Computed values

When V4MnMgO12 (space group C2, no. 5) is calculated with r2SCAN+U, the density of states effective mass for electrons is 9.8 m₀, the electron effective density of states (Nc) at 300 K is 7.7e+20 per cm³, the energy separation to the next conduction band of the same spin is 0.00 eV, the energy distance to the bottom of the conduction band of opposite spin is 0.05 eV, the effective mass of a hole (m*_h) is 4.8 m₀ and the hole DOS effective mass is 3.7 m₀.
When RbFeSe2O7 (space group R-3m, no. 166) is calculated with r2SCAN+U, the spacing between the uppermost valence band and the next one of like spin is 0.00 eV.
When V(Fe) migration in alpha-iron(III) oxide (space group R-3c, no. 167) (ion charge: 3, path: the easiest that leads in all three directions) is calculated with r2SCAN+U on a learned potential's paths, the migration energy for three-dimensional diffusion is 1.54 eV.
We ran HSE06 on Ga on Be's site in La3BeAlS7 (space group P63) and found that its (+/0) charge transition level above the VBM is 2.96 eV and its (+/0) charge transition level below the CBM is 0.05 eV.
We ran r2SCAN on PdNiLa2P2 (space group P-6m2, no. 187) and found that its E_f is -1.33 eV/atom.
When InCo2Nb2Sb (space group I-42d, no. 122) is calculated with r2SCAN shifted to the HSE06 gap, the refractive index extrapolated to infinite wavelength is 4.72, the ε_inf is 22.2, the n(589 nm) is 7.45, the long-wavelength Δn is 0.006, the optical anisotropy Δn (589 nm) is 0.032 and the direct absorption onset at α = 1 μm⁻¹ is 1.15 eV.
We ran PET-OMat-S (machine-learned potential) on SnAlTa (space group Imma, no. 74) and found that its bulk modulus K is 93 GPa.
When Zr5NiSn3 (space group P63/mcm) is calculated with PBEsol, the magnetic moment per atom is 0.00 Bohr magnetons per atom.
We ran r2SCAN+rVV10 on C12H13N3O3 (space group P-1, no. 2) and found that its CBM effective mass is 22.00 m₀.
When ThBr3Cl (space group C2/m, no. 12) is calculated with r2SCAN+rVV10, the convex hull distance ΔE_hull is 46 meV per atom, the cohesion energy is 4.51 eV/atom, the mass density is 5.31 g/cm3 and the formation energy with SOC is -2.081 eV/atom.
We ran r2SCAN with HSE06 band edges on an interstitial H atom (H(i)) in Al2Ag2TeS3 (space group C2, no. 5) (Δμ at the growth limit of lowest defect ΔH_f) and found that its formation energy in the +1 charge state with the Fermi level at the valence band maximum is 0.28 eV, its formation energy in the 0 charge state with the Fermi level at the valence band maximum is 2.26 eV and its formation energy in the -1 charge state with the Fermi level at the valence band maximum is 3.44 eV.
When InYLa (space group P63/mmc, no. 194) is calculated with r2SCAN, the modulus of rigidity (G) is 26.5 GPa, the modulus of elasticity in tension is 67.0 GPa, the Poisson's ratio is 0.26, the mass density is 6.18 g/cm3, the incompressibility K is 46.2 GPa and the A_U is 0.37.
We ran LDA on VTa3C4 (space group Pm-3m, no. 221) (uniaxial strain ε = -0.8% along [001]) and found that its theoretical E_g is 0.00 eV.
We ran r2SCAN+rVV10 on ScCmCl6 (space group C2, no. 5) and found that its shortest Sc–Cl bond length is 2.49 angstrom and its minimum Cm–Cl interatomic distance is 2.70 angstrom.
When C6H5Cl2N (space group P21/c, no. 14) is calculated with r2SCAN+rVV10 shifted to the HSE06 gap, the n_b(589 nm) is 1.64, the refractive index at 589 nm nearly normal to the bc plane is 1.91 and the n at 589 nm along the indicatrix axis 3° from the crystallographic c axis is 2.08.
We ran mTASK on ThSi2-type uranium disilicide and found that its mean density of states in a window of roughly ±0.4 eV centred on E_F is 1.562 states/eV per atom.
We ran HSE06 on SnHgCu2S4 (space group I-42m, no. 121) and found that its theoretical lowest direct bandgap is 0.69 eV, its theoretical band gap in the presence of spin-orbit coupling is 0.69 eV and its theoretical minimum direct band gap with spin-orbit coupling is 0.69 eV. Experiment gives SnHgCu2S4 (I-42m) a band gap of 0.9 eV (powder, diffuse reflectance) and a band gap of 0.83 eV (powder, UV/Vis/NIR diffuse reflectance).
We ran r2SCAN+rVV10 on amorphous Zn79Ga21 oxide (remark: a learned potential made the glass) and found that its ρ is 5.327 g/cm3, its modulus of elasticity in tension is 83.9 GPa, its average cation coordination number is 4.13, its mean nearest-neighbour bond distance is 1.957 angstrom and its energy of formation is -1.64 eV/atom.
We ran r2SCAN on Tl31CuP16O56 (space group P3, no. 143) and found that its theoretical E_g is 1.75 eV.
When VRhGa2 (space group P4/mmm) is calculated with r2SCAN, the V/N is 14.0 Å³/atom.
We ran HSE06 on GaIn4N5 (space group I-4, no. 82) (+2.4% isotropic strain within the (001) plane) and found that its theoretical E_g (direct) is 0.698 eV, its strain energy E_s is 8.292 meV per atom and its average in-plane stress (σ_xx + σ_yy)/2 (tensile > 0) is 3.751 GPa. In the lab, Ga0.2In0.8N (alloy, P63mc) shows a band gap of 0.98 eV (film, 10 K, photoluminescence).
We ran r2SCAN+rVV10 on a-Se49Sb45Ge6 (remark: a learned potential made the glass; its conductivities tend to be high) and found that its Cahill-Pohl minimum thermal conductivity at 300 K is 0.27 W/m-K, its Cahill-Pohl minimum thermal conductivity at high temperature is 0.27 W/m-K, its longitudinal wave velocity is 2.30 km/s and its transverse sound velocity is 1.26 km/s.
We ran linear response in r2SCAN on Al3Ir (space group P63/mmc, no. 194) and found that its r2SCAN electron-phonon coupling strength is 0.59.
We ran r2SCAN+D3(BJ) on Pt2Nb2S4Te3Se (space group P1, no. 1) and found that its V/N is 22.3 Å³/atom.